Task: estimate the r²SCAN result for Ti6O (space group P-31m) (at 600 K).
Answer: force from third-order IFCs as % of that from second-order IFCs at classical thermal displacements 21, percentage contribution of four-phonon processes to the scattering of heat-carrying phonons 7 and wave-like tunneling share of κ_L in percent 4

Task: estimate the r²SCAN result for orthorhombic MnMoTa2 (space group Pmma).
Answer: DOS at E_F with SOC 0.62 per eV per atom

Q: What does r²SCAN + SOC give for trigonal Mg2SrSb2 (space group P-3m1) (remark: The undoped crystal's own electrons and holes change the coefficient by 10 μV/K or more up to 10¹⁸ per cm³ at 900 K, and the second set's often at heavier doping and lower temperature too. Those values hang on the gap, and on giving electrons and holes the same relaxation time. r2SCAN usually makes a gap too narrow. HSE06 gives these bands a gap of 1.27 eV)?
A: The σ/τ (undoped, 600 K) is 0.00014 ×10¹⁸ per Ω m s and the σ/τ (undoped, 900 K) is 0.010 ×10¹⁸ per Ω m s.

Q: What does r²SCAN give for tetragonal AlZr2ScC (space group P4/mmm)?
A: The shear modulus μ is 96.3 GPa, the Young's modulus E is 232 GPa, the Poisson ratio (ν) is 0.20, the crystal density is 4.84 g/cm³, the bulk modulus of elasticity is 130 GPa and the universal anisotropy factor A_U is 0.16.

Task: estimate the SG4 result for rhombohedral ZrLa2CaO6 (space group R-3).
Answer: lowest zone-centre optic mode frequency (negative when imaginary) 94.96 1/cm

Q: What does r²SCAN+U give for triclinic WVMg2O6 (space group P1)?
A: The stiffness coefficient c24 is 3.6 GPa, the stiffness coefficient c25 is -3.8 GPa, the stiffness coefficient c26 is 0.8 GPa, the stiffness coefficient c34 is 6.0 GPa, the stiffness coefficient c35 is 0.4 GPa and the stiffness coefficient c36 is -0.1 GPa.

Task: estimate the r²SCAN result for zinc incorporated on the cobalt sublattice (Zn_Co) in CsCl-type CoSi (6.25% Zn doping).
Answer: a-axis lattice constant 2.777 angstrom, avg. dopant–NN distance (8 neighbors) 2.477 angstrom and volumetric strain based on volume per atom 1.556 %

Task: estimate the r²SCAN result for orthorhombic Ru5V2ScB2 (space group Cmmm).
Answer: density of states at the Fermi level 0.51 per eV per atom

Task: estimate the r²SCAN result for rhombohedral InNi5Eu (space group R-3m).
Answer: mean atomic volume 14.5 Å3/atom
When it is measured, the volume is 14.70 Å³/atom (293 K, diffraction).

Q: What does r²SCAN+rVV10 give for orthorhombic CrAsS3 (space group Pnma) (600 K)?
A: The median mean free path Λ of thermal energy carriers is 9.8 nm, the v_median of heat-carrying phonons is 2.3 km/s and the median lifetime of heat-carrying phonons is 4.1 ps.

Task: estimate the r²SCAN+rVV10 result for monoclinic C6H16Cl2CuN8O2S2 (space group P21/c).
Answer: DOS effective mass m_d* of the conduction band 13 mₑ, N_c at room temperature 1.2e+21 cm⁻³, gap to the next-higher conduction band in the same spin channel 0.00 eV, energy distance to the bottom of the conduction band of opposite spin 2.81 eV, effective hole mass 8.3 mₑ and hole density-of-states effective mass 6.1 mₑ

Task: estimate the r²SCAN+rVV10 result for triclinic PbRb2SeS2 (space group P-1).
Answer: mean Bader basin volume V_Bader of Rb 29.4 Å3, mean Bader basin volume V_Bader of Pb 24.3 Å3, mean Bader basin volume V_Bader of Se 45.3 Å3 and mean Bader basin volume V_Bader of S 38.0 Å3

Q: What does SOGGA11 give for orthorhombic GaTi5 (space group Cmmm) (lattice parameters set to Ti5Sn values)?
A: The DOS near E_F (about ±0.2 eV) is 1.527 states/eV per atom.

Task: estimate the r²SCAN result for tetragonal Zn9Ni2Ba (space group I41/amd).
Answer: minimum Ni–Zn interatomic distance 2.49 angstrom and minimum Ba–Zn interatomic distance 3.37 angstrom

Q: What does PET-OMat-S (machine-learned potential) give for orthorhombic Zn6Au2CoTa3 (space group Cmmm) (remark: not the ground state)?
A: The bulk modulus is 135 GPa.

Task: estimate the r²SCAN result for tetragonal PdScSr (space group P4/nmm).
Answer: lightness (L*) 78, CIELAB red-green coordinate a* 3, colour coordinate b* 16 and C*_ab 16

Task: estimate the r²SCAN+rVV10 result for orthorhombic MgBa2As2 (space group Cmc21).
Answer: stiffness coefficient c44 20.7 GPa, stiffness coefficient c55 30.8 GPa and stiffness coefficient c66 29.0 GPa

Task: estimate the r²SCAN+rVV10 result for orthorhombic PdSrBa2 (space group Immm).
Answer: mean Bader basin volume V_Bader of Ba 45.7 Å3, mean Bader basin volume V_Bader of Sr 49.5 Å3 and mean Bader basin volume V_Bader of Pd 48.9 Å3

Task: estimate the r²SCAN + SOC result for electrons in Ca2Mg2As2O (space group I4/mmm).
Answer: peak thermoelectric power factor per relaxation time at room temperature 3.4 ×10¹⁰ W/(m K² s), peak thermoelectric power factor per relaxation time at 600 K 9.5 ×10¹⁰ W/(m K² s) and peak thermoelectric power factor per relaxation time at 900 K 17 ×10¹⁰ W/(m K² s)

Q: What does rigid-ion Morse (force field) give for Gd2S3-type Sc2O3?
A: The mean atomic volume is 11.2 Å3/atom.
Measurements on Sc2O3 (Ia-3) find a volume of 11.92 Å³/atom (diffraction).

Q: What does HSE give for trigonal SnMnTeO6 (space group P321)?
A: The largest unsigned sphere-projected magnetic moment among manganese sites is 4.25 Bohr magnetons.
As measured, SnMnTeO6 (P321) has an ordered moment of 5.1 μB (chiral trigonal, MnSb2O6 type, for Mn, 3 K, neutron powder diffraction).

Q: What does r²SCAN+rVV10 give for monoclinic GdCs3O3 (space group C2/m)?
A: The mean Bader basin volume V_Bader of Cs is 35.6 Å3, the mean Bader basin volume V_Bader of Gd is 17.9 Å3 and the mean Bader basin volume V_Bader of O is 20.2 Å3.

Task: estimate the r²SCAN result for monoclinic V2Nb4C3P3 (space group C2/c).
Answer: principal EFG component V_zz at the V site 1.01 ×10²¹ V/m², vanadium electric field gradient (EFG) asymmetry parameter 0.83, unsigned quadrupole coupling constant (QCC) of V 1.26 MHz and highest V NQR frequency 0.251 MHz

Task: estimate the r²SCAN result for YSc2Ag4Si4 (space group Immm).
Answer: reflectivity (450 nm) 48 %, reflectivity (550 nm) 52 %, reflectivity (633 nm) 50 % and reflectivity (650 nm) 50 %

Task: estimate the r²SCAN result for monoclinic Ti3O5 (space group C2/m).
Answer: crystal density 4.36 g/cm³, energy above the lowest-energy combination of other phases 22 meV/atom, E_coh 6.74 eV per atom and N(E_F) 0.37 per eV per atom
In experiments on Ti3O5 (monoclinic, C2/m), the density is 4.24 g/cm³ (X-ray density) and the cohesive energy is 6.5978 eV per atom (0 K).

Task: estimate the r²SCAN+rVV10 result for a (1 1 0)-oriented cubic Cd7HgTe8 surface (space group F-43m).
Answer: surface energy 0.36 J/m2

Task: estimate the HSE result for a neutral zinc antisite on the thallium site (Zn_Tl) in monoclinic ZnTlCl3 (space group Cc) (supercell size: 30 atoms) (remark: doubtful: it relaxed to a cell whose proportions differ from the given one's by over 8%).
Answer: calculated largest energy gap near the Fermi level 2.453 eV, calculated HOMO-LUMO gap 1.833 eV, M_tot per cell 1 Bohr magnetons and largest on-site spin moment 0.378 Bohr magnetons

Q: What does r²SCAN + SOC give for monoclinic Cu2GeO3 (space group Cc) (remark: The undoped crystal's own electrons and holes change the coefficient by 10 μV/K or more up to 10¹⁸ per cm³ at 300 K, up to 10²⁰ at 600 K and up to 10²¹ at 900 K, and the second set's often at heavier doping and lower temperature too. Those values, of which some even have their sign reversed, hang on the gap, and on giving electrons and holes the same relaxation time. r2SCAN usually makes a gap too narrow. HSE06 gives these bands a gap of 1.53 eV)?
A: The σ/τ (undoped, 300 K) is 0.0087 ×10¹⁸ per Ω m s, the σ/τ (undoped, 600 K) is 0.48 ×10¹⁸ per Ω m s and the σ/τ (undoped, 900 K) is 2.3 ×10¹⁸ per Ω m s.

Task: estimate the r²SCAN result for hexagonal Ni3Ge (space group P63/mmc).
Answer: energy above the lowest-energy combination of other phases 25 meV/atom and N(E_F) 0.54 per eV per atom

Task: estimate the AK13 result for monoclinic PbHgCs2S4 (space group C2) (remark: doubtful).
Answer: hole effective mass (harmonic mean over directions) 4.247 mₑ

Q: What does HSE give for rhombohedral Al2Ca3O6 (space group R3)?
A: The calculated band gap E_g is 5.14 eV.

Task: estimate the HSE06 + SOC result for holes in monoclinic Na2CN2 (space group C2/m).
Answer: thermopower at room temperature for a doping level of 1e+18 cm⁻³ 716 uV/K, thermopower at room temperature for a doping level of 1e+19 cm⁻³ 520 uV/K, thermopower at room temperature for a doping level of 1e+20 cm⁻³ 333 uV/K and thermopower at room temperature for a doping level of 1e+21 cm⁻³ 189 uV/K